According to PBE0, Al4GeO8 (space group C2/m) has an average volume per atom of 10 A^3/atom.
According to r²SCAN, LaY2Cu (space group P4/mmm) has an average volume per atom of 28 A^3/atom.
According to r²SCAN, ScPd2Au (space group P4/mmm) has an average volume per atom of 16 A^3/atom.
At the MS-PBEl level, YScAu₂Sn₂ (space group P3m1) shows an average volume per atom of 22 A^3/atom.
According to GGA-PBEsol, Hg₃S₂Se (space group Cmc2₁) has an average volume per atom of 26 A^3/atom.
According to SCAN, YB₆ (yttrium hexaboride) (space group Pm3̄m) has an average volume per atom of 10 A^3/atom.
According to HSE, Ti₃SnO₈ (space group Cmmm) has an average volume per atom of 11 A^3/atom.
At the r²SCAN level, YScTe₂SeS (space group P1) shows an average volume per atom of 27 A^3/atom.
At the r2SCAN+rVV10 level, C15H12N2OS (space group P-1) shows an average volume per atom of 10 A^3/atom.
According to GGA-PBEsol, NbAs2 (space group C2/m) (+1.2% biaxial strain in the (001) plane) has an average volume per atom of 18 A^3/atom. Measurements on unstrained NbAs2 (C2/m) find a volume of 18.01 Å³/atom (295 K, diffraction).
According to r2SCAN+rVV10, CsSm₂CuS₄ (space group Cmcm) has an average volume per atom of 25 A^3/atom.
According to HSE, Ti₅MoRu₄ (space group P4/mmm) has an average volume per atom of 15 A^3/atom.
At the r²SCAN level, ZrVP (space group Pnma) shows an average volume per atom of 15 A^3/atom. In experiments on it, the volume is 15.39 Å³/atom (diffraction).
At the WC level, zinc-blende magnesium telluride shows an average volume per atom of 34 A^3/atom. Experimentally, MgTe (P63mc) has a volume of 33.00 Å³/atom (diffraction).
At the GGA-PBEsol level, LaCuC₂ (space group Cmcm) shows an average volume per atom of 13 A^3/atom.
According to r²SCAN, CaTi₂TeO₈ (space group C2/m) has an average volume per atom of 12 A^3/atom.
At the GGA-PBEsol level, Sc₃NiCu₂ (space group Cmmm) shows an average volume per atom of 16 A^3/atom.
According to HSE, ordered Cd₀.₈Hg₀.₂Te (space group I4̄m2) has an average volume per atom of 35 A^3/atom.
At the MACE-MPA-0 (machine-learned potential) level, Au3In2 (space group P-3m1) (-0.8% biaxial strain in the (10-10) plane) shows an average volume per atom of 22 A^3/atom.
According to PET-OMat-S (machine-learned potential), Ba2SrI6 (space group P-62m) (-0.8% uniaxial strain along [11-20]) has an average volume per atom of 42 A^3/atom.
According to PET-OMAD-S (machine-learned potential), LaYScGaC (space group Pmm2) (superlattice with a 2 + 2 repeat) has an average volume per atom of 22 A^3/atom.
At the MACE-MPA-0 (machine-learned potential) level, BaGa₂Se₄ (space group I4/m) shows an average volume per atom of 30 A^3/atom.
According to r²SCAN, TiGaSb (space group P4/nmm) has an average volume per atom of 19 A^3/atom.
According to r2SCAN+rVV10, Cu₂HfRuS₅ (space group Pmn2₁) has an average volume per atom of 17 A^3/atom.
According to r2SCAN+D3(BJ), V₃Se₂Te₄ (space group P3m1) (non-spin-polarized) has an average volume per atom of 24 A^3/atom.
At the GGA-PBEsol level, ordered BaRhSi₁.₅Ge₁.₅ (space group C2) (-0.75% [001] uniaxial strain) shows an average volume per atom of 20 A^3/atom.
According to r²SCAN, In2SeI4 (space group I4/mmm) has an average volume per atom of 42 A^3/atom.
At the r2SCAN+U level, francisite-type YCu₃O₂(SeO₃)₂Cl shows an average volume per atom of 14 A^3/atom.
According to B3LYP, B2 ErAu has an average volume per atom of 23 A^3/atom. Measurements on ErAu (Pm-3m) find a volume of 21.94 Å³/atom (diffraction).
At the r2SCAN+rVV10 level, C₁₄H₁₄N₂O₄ (space group P1̄) shows an average volume per atom of 9 A^3/atom. When it is measured, the volume is 9.09 Å³/atom (120 K, diffraction).
At the r2SCAN+rVV10 level, VTe₂ (vanadium(IV) telluride) (space group P6̄m2) shows an average volume per atom of 26 A^3/atom. In experiments on VTe2 (C2/m), the volume is 24.47 Å³/atom (diffraction).
At the revTPSS level, MgTcC2 (space group R-3m) shows an average volume per atom of 10 A^3/atom.